Simulation summary

At the r²SCAN level, V₃Sr₅O₁₃ (P6₃/m, no. 176) shows a lowest optical vibration of 30 cm⁻¹. At the r2SCAN+rVV10 level, C₁₂H₁₄CdCl₂N₂ (P2₁/c, no. 14) shows a hole mass (along a) of 0.80 m_e, a hole mass (along b) of 30 m_e and a hole mass (along c) of 48 m_e. According to r²SCAN, In₉Ni₄Y₁₁ (Cmmm, no. 65) has an elastic constant (C44) of 39.3 GPa, an elastic constant (C55) of 49.7 GPa and an elastic constant (C66) of 38.3 GPa. According to r2SCAN+rVV10, AlBiS (C2/m, no. 12) has a band centre from the Fermi level (filled shells, S 3p) of -4.18 eV. At the r²SCAN level, Np₃SrRb₄O₁₂ (Im3̄m, no. 229) shows a volume of 17 Å³ per atom. According to r²SCAN, a neutral Ca vacancy in Ca9In3O2 (C2/m) (site 4i at 0.33 0 0.32, Ca-rich) has a unrelaxed formation energy of 1.87 eV and a change of net moment of -0.8 μB. According to r2SCAN+rVV10, amorphous germanium-silicon-tellurium (21 at.% Ge, 40 at.% Si and 39 at.% Te) (remark: a learned potential made the glass) has a harmonic heat capacity (500 K) of 0.315 J/(g K) and a harmonic heat capacity (600 K) of 0.318 J/(g K). According to r2SCAN+rVV10, C₁₃H₁₈N₆O (P1̄, no. 2) has an electrons per atom (filled shells, N 2p) of 3.4 and a band centre from the valence band top (filled shells, N 2p) of -4.07 eV. According to r²SCAN, V₂NbO₇ (Pa3̄, no. 205) has a shear modulus of 36 GPa and a Young's modulus of 95 GPa. At the r2SCAN+rVV10 level, K2ThPuTe4 (P2/m) shows a sizes of spin moments (with spin-orbit coupling, Pu) of 5.11 μB. At the HSE06 level, Na2RhH2F8 (C2/m) shows a sizes of the largest moments within atomic spheres (Rh) of 0.61 μB. According to r2SCAN with HSE06 band edges, an arsenic self-interstitial (Asᵢ) in chalcopyrite ZnSiAs₂ (I4̄2d, no. 122) (under the most favorable growth conditions for the defect) has a formation energy with Fermi level at valence band top (charge -3) of 8.97 eV. At the r2SCAN+rVV10 level, Ti₂MnSe₆ (P3̄1m, no. 162) (remark: the magnetic order is undecided) shows a net moment of 0.3 μB per atom. According to r²SCAN, KV₂O₁₃I₃ (Ima2, no. 46) has a field gradient Vzz (K) of 1.74 ×10²¹ V/m², a field gradient's asymmetry (K) of 0.10, a quadrupole coupling size (K) of 2.53 MHz, a highest NQR line (K) of 1.27 MHz, a field gradient Vzz (V) of 6.78 ×10²¹ V/m² and a field gradient's asymmetry (V) of 0.84. According to GGA-PBEsol, NiLiN (P6̄m2, no. 187) has a volume of 12 Å³ per atom. At the HSE06+D3 level, C2H7N3O2 (P-1) (at 1 GPa) shows a volume of 7 Å³ per atom. As measured, C2H7N3O2 (P-1) at ambient pressure has a volume of 7.98 Å³/atom (293 K, diffraction). At the r²SCAN level, Sr2YOsO6 (P21/c) shows a bulk over shear modulus of 2.10, a longitudinal sound speed of 6.14 km/s, a transverse sound speed of 3.31 km/s, a mean sound speed of 3.70 km/s, a Debye temperature of 459 K and a minimum lattice thermal conductivity of 1.2 W/(m K). At the HSE06 level, indium on the cadmium site (InCd) in ordered Hg₀.₅Cd₀.₅Te (P4̄m2, no. 115) (remark: further charges may be stable) shows a transition level above valence band (+1/0) of 0.72 eV and a transition level below conduction band (+1/0) of 0.00 eV. At the r²SCAN level, Ga₂ZnPtSc₄ (R3̄m, no. 166) shows a plasma frequency of 3.57 eV, a rms Fermi velocity of 4.60 ×10⁵ m/s, a resistivity times mean free path of 18.7 ×10⁻¹⁶ Ω m², a lowest plasma frequency of 3.55 eV, a highest plasma frequency of 3.57 eV and a resistivity times mean free path along best axis of 18.6 ×10⁻¹⁶ Ω m². According to r2SCAN+D3(BJ), nitrogen on the sulfur site (NS) (site 2 of 4) in SnTiZr₂S₈ (P2/m, no. 10) (substitution level 1/16) has a theoretical gap between filled and empty levels of 0.000 eV. According to r²SCAN, Rh₂ThSi₂ (I4/mmm, no. 139) (remark: without LO-TO splitting) has a top optical phonon of 399 cm⁻¹. At the the study of adsorption in the RPA (on RPBE's orbitals and structures) level, a (001)-oriented surface of CuZrSiP (P4/nmm, no. 129) shows an energy of CO on one atom less that at its best other site, in the RPA of -0.22 eV. According to r2SCAN+rVV10 with HSE06 band edges, Co on In's site in In2Te2Se (Cc) (site 4a at 0.05 0.26 0.51) has a zero phonon line (electron capture at charge 0) of 1.33 eV, a relaxation energy (electron capture at charge 0) of 0.17 eV, a mean phonon energy (electron capture at charge 0) of 19 meV, a lower bound on the Huang Rhys factor (electron capture at charge 0) of 9.0, a classical barrier to nonradiative capture (electron capture at charge 0) of 1.97 eV and an emission peak if radiative (electron capture at charge 0) of 1.16 eV. According to r²SCAN, CoPtGa2 (P4/mmm) has a states at the Fermi level of 0.33 per eV per atom. According to r2SCAN+rVV10, Be7SnTe8 (P3m1) has a volume of 24 Å³ per atom. According to r²SCAN, Ag₂Mg₇La₃ (R3̄m, no. 166) has a states at the Fermi level of 0.80 per eV per atom. According to HSE06+D3(BJ), Gd substituting for Ta (site 2 of 2) in 4Hb-TaS2 (P63/mmc) (25% Gd) (remark: doubtful: the cells may be in different spin or electronic states, so their differences needn't come from the stated change) has a density of states within about 0.4 eV of the Fermi level of 0.390 states/eV per atom, a spin polarisation near the Fermi level of 36.18 % and a net spin moment of the cell of 5.526 μB. According to r2SCAN+rVV10, Fm-3m PbSe(100) on Pnma Sr3GeO(010) has a work of separation of 0.884 J/m², a shortest distance across of 2.21 Å and an interface dipole of 1.33 eV. At the GGA-PBEsol level, BaAu2HfTe4 (I222) (remark: doubtful) shows a mean electron mass of 0.68 electron masses. At the HSE06 level, SrSe4Br6 (P-1) shows a theoretical least direct gap of 2.48 eV and a theoretical band gap with spin-orbit coupling of 2.37 eV. According to GGA-PBEsol, LaTaO4 (Cmc21) (-1.5% uniaxial strain along [100]) has a theoretical smallest direct gap of 3.613 eV. According to r²SCAN, Ga₂MnSrGe (P4/mmm, no. 123) has a colour CIELAB (L*) of 76, a colour CIELAB (a*) of 3, a colour CIELAB (b*) of -1 and a colour CIELAB (C*) of 3.